- SrV6O11 [Cc]: r2SCAN+U energy above hull 6 meV/atom, density 4.95 g/cm³
- MnPSe3 [R-3]: HSE06+D3 (remark: D3 may have made this false) calculated least direct gap 2.43 eV; vs expt.: band gap = 2.27 eV (rhombohedral van der Waals layered, optical absorption)
- Li2CdGeS4 [Pmn21], (110) face: r2SCAN+rVV10 surface energy 0.45 J/m2
- Hf2NiGa3 [R-3m], (02-21) face: r²SCAN work function 4.08 eV
- Ag2CoV2Te6 [C2/m]: r2SCAN+rVV10 net moment 0.36 μB/atom
- Zn2AuAlTe4 [I-42m], (001) face: r2SCAN+rVV10 surface energy 0.49 J/m2
- NbCo2Zn [Fm-3m]: r²SCAN net moment 0.00 μB/atom
- Ti3Fe3N [Fd-3m]: r²SCAN energy of formation -0.73 eV/atom